Simulation summary

With r²SCAN, we obtain for beta-TiLi2O3 (at a temperature of 300 K) a frequency below which heat is carried in 100 nm grains (50%) of 118 cm-1 and a frequency below which heat is carried in 100 nm grains (90%) of 298 cm-1.
With OFR2, we obtain for Ag3Rb3Sb2 (space group R-3m, #166) a mean electron effective mass of 0.32 m_e.
With r²SCAN, we obtain for Pd2Mg4La (space group Cmmm, #65) a volume of 21.9 Å³/atom.
Calculations on vacancy-ordered double perovskite PdRb2Br6 with HSE06+D3(BJ) yield a theoretical smallest direct gap of 1.365 eV.
With GGA-PBE, we obtain for orthorhombic NbAgO3 (space group Pbcm, #57) a formation energy of -1.84 eV/atom.
Calculations on ZnPS3 on GaGeTe with r²SCAN+rVV10 with HSE06 band edges yield an electron barrier from the lower sheet into the upper of 0.371 eV.
With r²SCAN+rVV10, we obtain for LiGeSbTe3 (space group P3m1, #156) an electrons per atom (filled shells, Te 5s) of 1.8, a band centre from the valence band top (filled shells, Te 5s) of -11.18 eV, an electrons per atom (filled shells, Te 5p) of 4.4 and a band centre from the valence band top (filled shells, Te 5p) of -2.65 eV.
Calculations on AgRb2SbS4 (space group P21/c, #14) with r²SCAN+rVV10 yield a volume of 28.4 Å³/atom. As measured, it has a volume of 28.87 Å³/atom (diffraction).
With r²SCAN, we obtain for Ni2Al5 (space group P63/mmc) a resistivity times mean free path along worst axis of 17.2 ×10⁻¹⁶ Ω m².
Calculations on Au2LuLaO6 (space group R32, #155) with SevenNet-l3i5 (machine-learned potential) yield a volume of 13.6 Å³/atom.
Calculations on rhombohedral Sb (+3.38% shear, axes [1-100] and [0001]) with PET-OMAD-S (machine-learned potential) yield a lowest optical phonon at the zone centre (negative if imaginary) of 83.76 cm⁻¹.
Calculations on GaRh5Mg2Si2 (space group P4/mbm, #127) with r²SCAN yield a resistivity times mean free path along worst axis of 51.1 ×10⁻¹⁶ Ω m².
Calculations on TaTiSi (space group P4/nmm, #129) with optB88-vdW yield a density of states within about 0.4 eV of the Fermi level of 0.609 states/eV per atom.
Calculations on electrons in the conduction band of ZnCaGe (space group P-6m2, #187) with HSE06+SOC yield a Seebeck coefficient at 900 K (doping 1e+19 per cm³) of -1 μV/K.
With GGA-PBEsol, we obtain for tetragonal MnKF3 (space group I4/mcm, #140) (uniaxial [001] strain of +3%) (remark: not the ground state) a lattice constant a of 5.806 Å, a lattice constant c of 8.669 Å, a density of 3.432 g/cm³, a mean distance to the nearest neighbour of 2.234 Å, a shortest distance from F to its first shell of neighbours of 2.085 Å and a longest distance from F to its first shell of neighbours of 2.167 Å. In experiments on unstrained MnKF3 (cubic perovskite, Pm-3m), the density is 3.409 g/cm³ (298 K, X-ray density). In experiments on unstrained MnKF3 (tetragonal, below Tc1, I4/mcm), a = 5.885, c = 8.376 Å (95 K).
With r²SCAN, we obtain for ZrHfSr2O6 (space group Fm-3m, #225) a theoretical least direct gap of 4.11 eV and a theoretical band gap with spin-orbit coupling of 4.06 eV.
With r²SCAN+U ΔSCF, scaled to measurement, we obtain for CaSrLi3PN4 (space group P21, #4) (site: Sr) an estimated energy of Ce³⁺'s lowest 4f-5d absorption of 2.43 eV.
With r²SCAN+rVV10, we obtain for a NaCl-type NdTe(100)/4H SiC(0001)A stack a shortest distance across of 2.35 Å and an interface dipole of -0.40 eV.
With HSE, we obtain for substitutional oxygen on the tellurium site (O_Te) in ZnTe (space group P63mc, #186) (2b site (1/3, 2/3, 0.84)) a transition level above valence band (0/-1) of 1.97 eV and a transition level below conduction band (0/-1) of 0.35 eV.
Calculations on cubic MgRbF3 with rev-vdW-DF2 yield a density of 4.06 g/cm³ and an energy above competing phases of -17 meV/atom.
Calculations on mobile holes (h⁺) in Ti2GeO6 (space group Ibam, #72) with HSE06+SOC (remark: The holes are so heavy that they may hop rather than move in bands, which the calculation assumes) yield a highest power factor over relaxation time (300 K) of 11 ×10¹⁰ W/(m K² s), a highest power factor over relaxation time (600 K) of 14 ×10¹⁰ W/(m K² s) and a highest power factor over relaxation time (900 K) of 15 ×10¹⁰ W/(m K² s).
Calculations on CaAu2Al (space group Pnma) with r²SCAN yield a unscreened plasma energy of free electrons of 3.88 eV, a least unscreened plasma energy over polarisations of 2.89 eV, a lowest plasmon of 10.27 eV, a plasmonic quality −ε1/ε2 at 633 nm of 0.24, a sunlight absorbed by an opaque piece of 37 % and a daylight through a 10 nm film of 26 %.
With r²SCAN, we obtain for Cs2Hg3F8 (space group C2/m) a mean Bader basin volume (Cs) of 37.2 Å³, a mean Bader basin volume (Hg) of 19.5 Å³ and a mean Bader basin volume (F) of 16.5 Å³.
Calculations on Nb2Ti2In2N3 (space group P-3m1, #164) with r²SCAN yield a volume of 13.5 Å³/atom.